r2SCAN run on Rh5Ti2As (space group Pbam) finished: R at λ = 450 nm = 62 %, R at λ = 550 nm = 56 %, R at λ = 633 nm = 57 %, R at λ = 650 nm = 57 %
r2SCAN run on spinel zinc indate (space group Fd-3m) finished: F_vib including zero-point energy at 50 K = 59 meV atom⁻¹, F_vib including zero-point energy at 100 K = 58 meV atom⁻¹, F_vib including zero-point energy at 200 K = 48 meV atom⁻¹, F_vib including zero-point energy at 298 K = 30 meV atom⁻¹, F_vib including zero-point energy at 600 K = -62 meV atom⁻¹, F_vib including zero-point energy at 1000 K = -240 meV atom⁻¹
r2SCAN+rVV10 shifted to the HSE06 gap run on K2PS5 (space group P-1) finished: long-wavelength refractive index = 2.07, high-frequency dielectric constant ε_∞ = 4.28, refractive index at 589 nm = 2.16, double refraction at long wavelengths = 0.249, birefringence at 589 nm = 0.298, constringence = 15
r2SCAN run on B11 ZrAg (space group P4/nmm) finished: R at λ = 450 nm = 60 %, R at λ = 550 nm = 61 %, R at λ = 633 nm = 62 %, R at λ = 650 nm = 61 %
r2SCAN run on Ta6CaC3S6 (space group C2/m) finished: stiffness coefficient c11 = 253 GPa, stiffness coefficient c12 = 66.4 GPa, stiffness coefficient c13 = 41.5 GPa, stiffness coefficient c22 = 252 GPa, stiffness coefficient c23 = 41.5 GPa, stiffness coefficient c33 = 128 GPa
r2SCAN with HSE06 band edges run on In3GaO6 (space group R-3), interstitial O, in the growth that favours it most finished: formation energy (charge +1, Fermi level at VBM) = 1.76 eV, formation energy (charge 0, Fermi level at VBM) = 2.84 eV, formation energy (charge -1, Fermi level at VBM) = 6.14 eV, formation energy (charge -2, Fermi level at VBM) = 8.61 eV
r2SCAN+SOC run on Ti2Fe3Sn2 (space group R3m) finished: magnetocrystalline anisotropy coefficient = 0.78 MJ/m³
r2SCAN+rVV10 run on rhombohedral Ti8C5(0001)/orthorhombic BaCO3(001) interface finished: minimum distance across the interface d_min = 2.21 angstrom, interface dipole Δ = 5.02 eV
r2SCAN run on AuPt2Sc4 (space group R-3m) finished: width of the hyperbolic frequency range = 0.00 eV, mean ε2 over 800–2500 nm (interband only, no Drude term) = 38
r2SCAN run on MoZrN (space group P4/nmm) finished: lowest zone-center optical phonon frequency (negative if imaginary) = 137.8 cm^-1
r2SCAN run on BeFeSi (space group I4mm) finished: electric field gradient V_zz at Fe = -8.42 ×10²¹ V/m², η_Q(Fe) = 0.00, electric field gradient V_zz at Be = -0.13 ×10²¹ V/m², η_Q(Be) = 0.00, magnitude of the Be quadrupole coupling constant = 0.166 MHz, highest-frequency Be NQR line = 0.083 MHz
r2SCAN run on NbHfCAs (space group P63mc) finished: occupied As 4s band centre relative to E_F = -11.54 eV, 4p orbital population per As atom (occupied states) = 3.6, occupied As 4p band centre relative to E_F = -3.57 eV
HSE06 run on Sn2Ni2BaO7 (space group I4/mmm) finished: calculated E_g (direct) = 3.03 eV, calculated band gap in the presence of spin-orbit coupling = 2.99 eV
r2SCAN run on YNi2CuGa4 (space group R-3m), (11-20) surface, 10.1 Å film finished: density of states within about 0.2 eV of the Fermi energy = 0.426 states/eV per atom
BEEF-vdW run on hcp Tm (space group P63/mmc) finished: aggregate shear modulus = 31.1 GPa, isotropic modulus of elasticity E = 76.7 GPa, aggregate Poisson's ratio = 0.232, elastic constant C11 = 90.1 GPa, elastic constant C12 = 29.4 GPa, elastic constant C13 = 23.9 GPa; vs observed: shear modulus = 30.4 GPa, Young's modulus = 73.9 GPa (hcp), Poisson's ratio = 0.213 (polycrystal, 295 K), C11 = 92.5 GPa (ultrasonic velocities at room temperature), C12 = 33.5 GPa (ultrasonic velocities at room temperature)
r2SCAN+rVV10 run on Ca2Sr2Sb2O (space group I4/mmm), at 300 K finished: force from third-order IFCs as % of that from second-order IFCs at classical thermal displacements = 15, percentage of the inverse lifetime of heat-carrying phonons due to four-phonon collisions = 17, wave-like tunneling share of κ_L in percent = 3
r2SCAN with HSE06 band edges run on Bi2Si2O7 (space group C2/m), P substitutional on Si (PSi) (remark: further charges may be stable) finished: number of unpaired electrons in the +1 charge state = 0.00, number of unpaired electrons in the 0 charge state = 1
HSE06 run on Ho2O2(CN2) (space group P-3m1) (remark: 4f levels left out) finished: calculated E_g (direct) = 5.21 eV
r2SCAN run on Ga2CuY2 (space group C2/m) finished: ΔH_f = -0.6 eV per atom
PBEsol run on Co2FeGe (space group P4/mmm) finished: density of states within about 0.2 eV of the Fermi energy = 0.823 states/eV per atom, mean magnitude of the group velocity on the Fermi surface = 2.507 10⁵ m/s, electron spin polarization in an energy window around E_F = -56.72 %, G_Hill = 75.64 GPa, aggregate Young's modulus Y (VRH) = 202.5 GPa, elastic constant C11 = 326.6 GPa
PET-OMat-S (machine-learned potential) run on Ga7P2As2Sb3 (space group Cm), neutral Sb-on-P antisite (site 2 of 2), 28-atom cell, from the pure elements finished: formation energy = 0.5 eV
r2SCAN+rVV10 run on Tl4ICl3 (space group Cmmm) finished: centre of gravity of the occupied Cl 3p states with respect to the top of the valence band = -2.44 eV
HSE06 run on MoV2F8 (space group C2/m) finished: calculated E_g (direct) = 0.37 eV
PET-OMat-S (machine-learned potential) run on AgZnCa4 (space group I422) finished: maximum zone-centre vibrational frequency of the computational cell = 166.6 cm^-1